{"formula": "Ba₂BiSbO₆", "sg": "C2/m, no. 12", "case": "+1% uniaxial deformation along [100]", "xc": "r²SCAN", "static k value": 31}
{"formula": "Ba(IO3)2", "sg": "C2/c", "xc": "r²SCAN", "static k value": 10}
{"formula": "K2Zr(NH2)6", "sg": "R-3c", "xc": "r²SCAN", "static k value": 22}
{"formula": "CA2 (CaAl₄O₇)", "sg": "C2/c, no. 15", "xc": "r²SCAN", "static k value": 9, "measured": "static permittivity = 8.45 (powder, microwave dielectric measurement)"}
{"formula": "ordered Hg₀.₅Cd₀.₅Te", "sg": "I4̄2d, no. 122", "xc": "r2SCAN and r2SCAN+rVV10", "static k value": 16}
{"formula": "MgZn₅S₂Se₂Te₂", "sg": "P1, no. 1", "xc": "r²SCAN", "static k value": 9}
{"formula": "RbCsMgBr₂Cl₂", "sg": "I4mm, no. 107", "xc": "r²SCAN", "static k value": 7}
{"formula": "rutile zinc difluoride", "xc": "r2SCAN+D4", "static k value": 7}
{"formula": "galena (lead sulphide)", "xc": "HSE06+D3", "static k value": 130, "measured": "static permittivity = 172 (300 K, low frequency)"}